1. Re3SnAs3P3 (space group Fmm2, No. 42): r2SCAN+rVV10 total magnetic moment per atom 0.00 μB/atom
2. 2H-gallium monoarsenide: GGA-PBEsol (remark: without LO-TO splitting) highest phonon wavenumber at q = 0 (without LO–TO splitting) 264 1/cm; vs lab value: GaAs (P63mc): highest zone-centre phonon = 267 cm⁻¹ (nanostructure, Raman scattering at room temperature)
3. AlBP2 (space group P3m1, No. 156), (11-20)-plane biaxial strain: +1%: GW (G₀W₀@PBE) calculated Eg^dir 1.971 eV
4. osbornite (titanium(III) nitride): GGA-PBEsol B0 300 GPa; vs lab value: bulk modulus = 288 GPa (rock salt (B1))
5. CdMnIn4S8 (space group R3m, No. 160), double counting: following, kelvin: 600: PBEsol+DMFT at 600 K relative spectral weight of the magnetic ions at the poorer edge of that gap 0.0 %
6. face-centered cubic lanthanum metal, ε_biax = +2% in the (001) plane, all other strains zero: GGA-PBE N(E) within ~0.2 eV of EF 2.006 states/eV per atom, mean carrier speed at the Fermi energy 3.879 10⁵ m/s, Drude ħω_p (rms average over x, y and z) 4.992 eV, intraband plasma frequency ωp (E ∥ ab) 4.987 eV, Drude ħω_p (c-axis component) 5.002 eV, orientationally averaged ρλ figure of merit 8.390 10⁻¹⁶ Ω m²
7. L12 scandium trialuminide (111), film thickness 11.8 Å: WC calculated band gap 0.00 eV
8. zinc silicon nitride (ZnSiN2) (space group P3m1, No. 156): DFT-LDA Debye temperature from elastic wave velocities 691.1 K
9. B2 ZrRu (space group Pm-3m), -3% biaxial strain in the (001) plane: r²SCAN ρ0λ along c 16.21 10⁻¹⁶ Ω m², E_strain 38.24 meV/atom, mean in-plane stress (negative in compression) -12.33 GPa
10. Zn2PI (space group R3m, No. 160), freestanding sheet, 1 ML: SevenNet-l3i5+D3(BJ) (machine-learned potential) cleavage energy 0.40 J m⁻²
11. PdCu2Zn (space group P4/mmm): GGA-PBEsol ρ(300 K) 4.0 μΩ·cm
12. W2Re3Be (space group P63/mmc, No. 194): r²SCAN density 18.00 g cm⁻³, E_coh per atom 6.93 eV/atom, density of states at the Fermi level 1.22 per eV per atom
13. CaPbTe2 (space group P4/mmm, No. 123): GGA-PBEsol density 6.396 g cm⁻³, ⟨dNN⟩ 3.190 Å, Ca–neighbour distance averaged over the 6 closest atoms 3.195 Å, Pb–neighbour distance averaged over the 6 closest atoms 3.195 Å
14. NaLi2Sb (space group Imm2): r²SCAN high-frequency dielectric constant 8.02, lowest optical phonon frequency at Γ 21 1/cm, frequency of the highest optical mode at the Γ point (LO–TO splitting included) 354 1/cm, average polar-mode frequency ⟨ω⟩ 28 1/cm
15. GeSi3O8 (space group C2/m, No. 12), (001)-plane biaxial strain: -1.6%: SevenNet-0 (machine-learned potential) lowest zone-center optical phonon frequency (negative if imaginary) 225.6 1/cm
16. Li5BaHg2 (space group R-3m, No. 166): r²SCAN calculated band gap 0.00 eV
17. CsCl-type CaPd: r²SCAN α_sol (flat surface) 31 %, localized surface plasmon resonance quality factor −ε1/ε2 at 532 nm 1.14, optical reflectivity at a wavelength of 532 nm 64 %, light transmittance τv of a layer of thickness 10 nm under daylight illumination 50 %, reflectance contrast between polarisations at 532 nm 0 points
18. BeCdSSe (space group P3m1, No. 156), (0001)-plane biaxial strain: -2.4%: GW (G₀W₀@PBE) calculated band gap 1.66 eV
19. TaW2 (space group I4/mmm): GGA-PBE total magnetic moment per atom 0.00 μB/atom
20. titanium disulphide (TiS2) (space group P-3m1, No. 164): r²SCAN density 3.07 g cm⁻³, formation energy with respect to competing phases -33 meV/atom, E_coh per atom 5.03 eV/atom; vs lab value: density = 3.22 g/cm³ (293 K), cohesive energy = 4.94 eV per atom (heats of formation)
21. ZrPtSi (space group F-43m, No. 216): PBEsol, fully quasi-harmonic fully quasi-harmonic average linear thermal expansivity at 300 K using the PBEsol functional 6.6 10⁻⁶/K
22. CuCoF6 (space group C2/c, No. 15): r2SCAN+U E(lowest non-FM order) − E(FM) -148.7 meV per magnetic atom
23. rock salt potassium bromide: GW (G₀W₀@LDA) calculated Eg^dir 6.997 eV; vs lab value: band gap = 7.4 eV
24. B1 strontium monosulfide, P = 2 GPa: PET-OMAD-S (machine-learned potential) isotropic aggregate VP 5.250 km/s, S-wave velocity of the polycrystalline material 2.981 km/s, Debye temperature from elastic wave velocities 334.5 K
25. ZnTe (space group F-43m), +1% biaxial strain in the (111) plane, other dimensions held: HSE06@PBE calculated band gap 2.06 eV; vs lab value: unstrained ZnTe (F-43m): band gap = 2.3 eV (300 K)
26. LiSn (space group Pm-3m, No. 221): GGA-PBEsol density 5.32 g cm⁻³, density of states at the Fermi level 0.32 per eV per atom
27. Ta6NbC7 (space group R-3m, No. 166), P = 9 GPa: r²SCAN calculated band gap 0.00 eV
28. K2NiAs2 (space group Cmcm): HSE calculated direct band gap 1.40 eV
29. anhydrite (anhydrous calcium sulfate) (space group Cmcm, No. 63): r²SCAN density 2.97 g cm⁻³, formation energy with respect to competing phases -255 meV/atom, E_coh per atom 5.13 eV/atom; vs lab value: density = 2.96 g/cm³ (CaSO4 II (anhydrite)), cohesive energy = 2887.8 kJ/mol (298 K, standard enthalpy of atomisation)
30. α-ditantalum carbide, (0001)-plane biaxial strain: -1.2%: GGA-PBEsol lowest zone-center optical phonon frequency (negative if imaginary) 130.0 1/cm, phonon-limited in-plane resistivity ρab at 300 K 15.22 μΩ·cm, phonon contribution to the c-axis resistivity at 300 K 12.81 μΩ·cm, electron-phonon coupling parameter 0.178, electron mean free path at 300 K 18.68 nm; vs lab value: unstrained Ta2C (P-3m1): resistivity = 49 μΩ cm (293 K)
31. NiTi(BO3)2 (space group R-3, No. 148): GGA-PBE density 4.07 g cm⁻³, formation energy with respect to competing phases 60 meV/atom, E_coh per atom 6.33 eV/atom
32. HoTiSi (space group P4/nmm), no spin: r²SCAN density 6.59 g cm⁻³, density of states at the Fermi level 0.94 per eV per atom